Ni5PdTe6Se2 (space group R3m) was studied in PBEsol+DMFT, where its linear specific heat coefficient γ equals 30.18 mJ/(mol K²).
RuMgSr2Si2 (space group P4/nmm) was studied in r2SCAN, harmonic, where its ratio of the frequencies just above and just below the lowest phonon gap in r2SCAN (1 for a gapless spectrum) equals 1, its r2SCAN zero-point vibrational energy equals 35.6 meV atom⁻¹ and its r2SCAN vibrational entropy at 298 K equals 186.0 J/(mol K).
amorphous Ge25Sn12Te63 was studied in r2SCAN+rVV10 (remark: a learned potential made the glass), where its vibrational entropy at 300 K equals 5.80 k_B per atom and its phonon zero-point energy equals 18.9 meV atom⁻¹.
Measurements on unstrained CoSi (P213) find a Sommerfeld coefficient of 1.3 mJ/(mol K²). CsCl-type cobalt monosilicide (CoSi) (-0.8% uniaxial strain along [001]) was studied in PBEsol+DMFT, where its linear specific heat coefficient γ equals 6.806 mJ/(mol K²).
Within PBEsol+DMFT, RuNaO3 (space group R-3c) (remark: not the ground state) is found to have a linear specific heat coefficient γ of 29.625 mJ/(mol K²).
Within DFT-r2SCAN, CsSrRhO3 (space group C2/m) is found to have a distance to the convex hull of 43 meV atom⁻¹, a cohesive energy per atom of 4.50 eV/atom, a density of states at the Fermi level of 0.30 per eV per atom, a bare Sommerfeld coefficient of 4.32 mJ/(mol K²) and a mass density of 5.69 g/cm^3.
Within DFT-r2SCAN, Rh2PaCa2 (space group C2/c) is found to have a distance to the convex hull of 0.0 meV atom⁻¹, a cohesive energy per atom of 4.90 eV/atom, a density of states at the Fermi level of 0.67 per eV per atom, a bare Sommerfeld coefficient of 7.85 mJ/(mol K²), a mass density of 6.84 g/cm^3 and a formation enthalpy with spin-orbit coupling of -0.624 eV/atom.
Within DFT-r2SCAN, thorium nitride chloride (ThNCl) (space group P4/nmm) is found to have a phonon contribution to the entropy (T = 50 K) of 8.7 J/(mol K), a phonon contribution to the entropy (T = 100 K) of 28.5 J/(mol K), a phonon contribution to the entropy (T = 200 K) of 61.2 J/(mol K), a phonon contribution to the entropy (T = 298 K) of 85.2 J/(mol K), a phonon contribution to the entropy (T = 600 K) of 132.9 J/(mol K) and a phonon contribution to the entropy (T = 1000 K) of 170.1 J/(mol K).
Ni2Co4La3 (space group C2/m) was studied in DFT-r2SCAN, where its distance to the convex hull equals 95 meV atom⁻¹, its cohesive energy per atom equals 4.48 eV/atom, its density of states at the Fermi level equals 0.56 per eV per atom, its bare Sommerfeld coefficient equals 11.88 mJ/(mol K²) and its mass density equals 7.23 g/cm^3.
Pd2Se3 (space group R-3m) (at 3 GPa) was studied in PBEsol+DMFT, where its linear specific heat coefficient γ equals 6.260 mJ/(mol K²).
Within r2SCAN+rVV10, Cs3Ba2USe6 (space group C2/m) is found to have a phonon contribution to the entropy (T = 50 K) of 116 J/(mol K), a phonon contribution to the entropy (T = 100 K) of 264 J/(mol K), a phonon contribution to the entropy (T = 200 K) of 452 J/(mol K), a phonon contribution to the entropy (T = 298 K) of 568 J/(mol K), a phonon contribution to the entropy (T = 600 K) of 775 J/(mol K) and a phonon contribution to the entropy (T = 1000 K) of 928 J/(mol K).
MnZnN (space group Cm) was studied in DFT-r2SCAN, where its distance to the convex hull equals 132 meV atom⁻¹, its cohesive energy per atom equals 3.42 eV/atom, its density of states at the Fermi level equals 0.37 per eV per atom, its bare Sommerfeld coefficient equals 2.64 mJ/(mol K²) and its mass density equals 6.29 g/cm^3.
Within DFT-PBEsol, ordered In0.5Al0.5P0.5As0.5 (space group Pmm2) is found to have a lowest ω_opt(Γ) (< 0 if imaginary) of 75.76 cm^-1, an average linear thermal expansion coefficient at room temperature of 3.970 ppm/K, a Grüneisen constant γ at room temperature of 0.538, a constant-pressure heat capacity at room temperature of 44.80 J/(mol K) and a S(298.15 K) of 60.18 J/(mol K).
BaY4Al5 (space group P4/mmm) was studied in DFT-r2SCAN, where its distance to the convex hull equals 105 meV atom⁻¹, its cohesive energy per atom equals 4.00 eV/atom, its density of states at the Fermi level equals 0.45 per eV per atom, its bare Sommerfeld coefficient equals 10.6 mJ/(mol K²) and its mass density equals 4.10 g/cm^3.
Within r2SCAN+rVV10, In0.39Zn0.32Sn0.29Ox glass (remark: a learned potential made the glass) is found to have a vibrational entropy at 300 K of 2.65 k_B per atom and a phonon zero-point energy of 61.9 meV atom⁻¹.
V2PdCu (space group P4/mmm) was studied in PBEsol+DMFT, where its linear specific heat coefficient γ equals 14.120 mJ/(mol K²).
Within PET-OMAD-S (machine-learned potential), W3Ta (space group P4/mmm) is found to have a lowest ω_opt(Γ) (< 0 if imaginary) of 137.6 cm^-1, an average linear thermal expansion coefficient at room temperature of 5.123 ppm/K, a Grüneisen constant γ at room temperature of 1.663, a constant-pressure heat capacity at room temperature of 96.04 J/(mol K) and a S(298.15 K) of 136.92 J/(mol K).
Within DFT-r2SCAN, ScFe2B2 (space group I4/mmm) is found to have a distance to the convex hull of 61 meV atom⁻¹, a cohesive energy per atom of 5.63 eV/atom, a density of states at the Fermi level of 0.36 per eV per atom, a bare Sommerfeld coefficient of 4.20 mJ/(mol K²) and a mass density of 5.69 g/cm^3.
In the lab, KTaO3 (Pm-3m) shows a linear thermal expansion coefficient of 6.8 10⁻⁶/K (single crystal), a Grüneisen parameter of 1.4 (cubic perovskite, 298 K) and a heat capacity of 100 J/(mol K) (powder, 303.15 K, differential scanning calorimetry). Within DFT-PBEsol, KTO (KTaO3) (space group Pm-3m) (started as Pm-3m) is found to have an average linear thermal expansion coefficient at room temperature of 6.655 ppm/K, a Grüneisen constant γ at room temperature of 1.544, a constant-pressure heat capacity at room temperature of 101.90 J/(mol K) and a S(298.15 K) of 109.55 J/(mol K).
Within r2SCAN+U+rVV10, Pt2NiF11 (space group Ibam) is found to have a distance to the convex hull of 161 meV atom⁻¹, a density of states at the Fermi level of 0.64 per eV per atom, a bare Sommerfeld coefficient of 21.1 mJ/(mol K²), a mass density of 5.99 g/cm^3 and a formation enthalpy with spin-orbit coupling of -1.490 eV/atom.
Within PBEsol+DMFT, Co2Sb3 (space group R-3c) is found to have a linear specific heat coefficient γ of 14.260 mJ/(mol K²).
Within DFT-r2SCAN, NbZnO3F (space group C2/m) is found to have a constant-volume heat capacity at 50 K of 18.0 J/(mol K), a constant-volume heat capacity at 100 K of 53.4 J/(mol K), a constant-volume heat capacity at 200 K of 96.6 J/(mol K), a constant-volume heat capacity at 298 K of 117.0 J/(mol K), a constant-volume heat capacity at 600 K of 138.6 J/(mol K) and a constant-volume heat capacity at 1000 K of 145.2 J/(mol K).
ordered Mg0.5Cd0.5CoNiIn (space group P-4m2) was studied in PBEsol+DMFT, where its linear specific heat coefficient γ equals 13.724 mJ/(mol K²).
Within PBEsol+DMFT, V2TiTa2N5 (space group P3m1) is found to have a linear specific heat coefficient γ of 8.15 mJ/(mol K²).
Within DFT-PBEsol, Ge3SnO8 (space group P2/m) is found to have a lowest ω_opt(Γ) (< 0 if imaginary) of 132.2 cm^-1, an average linear thermal expansion coefficient at room temperature of 5.081 ppm/K, a Grüneisen constant γ at room temperature of 1.115, a constant-pressure heat capacity at room temperature of 215.4 J/(mol K) and a S(298.15 K) of 190.2 J/(mol K).
Within DFT-r2SCAN, Fe3Al2Si3 (space group P-1) is found to have a phonon contribution to the entropy (T = 50 K) of 3.2 J/(mol K), a phonon contribution to the entropy (T = 100 K) of 24.8 J/(mol K), a phonon contribution to the entropy (T = 200 K) of 91.2 J/(mol K), a phonon contribution to the entropy (T = 298 K) of 150.4 J/(mol K), a phonon contribution to the entropy (T = 600 K) of 276.0 J/(mol K) and a phonon contribution to the entropy (T = 1000 K) of 374.4 J/(mol K).
Within DFT-r2SCAN, Au9Cu2Ca3 (space group Immm) is found to have a distance to the convex hull of 43 meV atom⁻¹, a cohesive energy per atom of 3.69 eV/atom, a density of states at the Fermi level of 0.23 per eV per atom, a bare Sommerfeld coefficient of 7.6 mJ/(mol K²), a mass density of 11.89 g/cm^3 and a formation enthalpy with spin-orbit coupling of -0.493 eV/atom.
Zn2Mg4Ca (space group P4_2/mnm) was studied in DFT-r2SCAN, where its distance to the convex hull equals 17 meV atom⁻¹, its cohesive energy per atom equals 1.82 eV/atom, its density of states at the Fermi level equals 0.55 per eV per atom, its bare Sommerfeld coefficient equals 9.03 mJ/(mol K²) and its mass density equals 2.85 g/cm^3.
Within PBEsol+DMFT, In2ZnNb3 (space group P4/mmm) (at 6 GPa) is found to have a linear specific heat coefficient γ of 6.858 mJ/(mol K²).
Cr2CdRb3Cl9 (space group P-3m1) was studied in r2SCAN+U+rVV10, where its distance to the convex hull equals 18 meV atom⁻¹, its density of states at the Fermi level equals 0.09 per eV per atom, its bare Sommerfeld coefficient equals 3.1 mJ/(mol K²) and its mass density equals 3.45 g/cm^3.
When ScSi (CrB type, Cmcm) is measured, the density is 3.36 g/cm³. scandium monosilicide (ScSi) (space group Cmcm) was studied in DFT-r2SCAN, where its distance to the convex hull equals 36 meV atom⁻¹, its cohesive energy per atom equals 5.18 eV/atom, its density of states at the Fermi level equals 0.49 per eV per atom, its bare Sommerfeld coefficient equals 2.32 mJ/(mol K²) and its mass density equals 3.35 g/cm^3.
Cu2PtPdO4 (space group P2/m) was studied in PBEsol+DMFT, where its linear specific heat coefficient γ equals 35.984 mJ/(mol K²).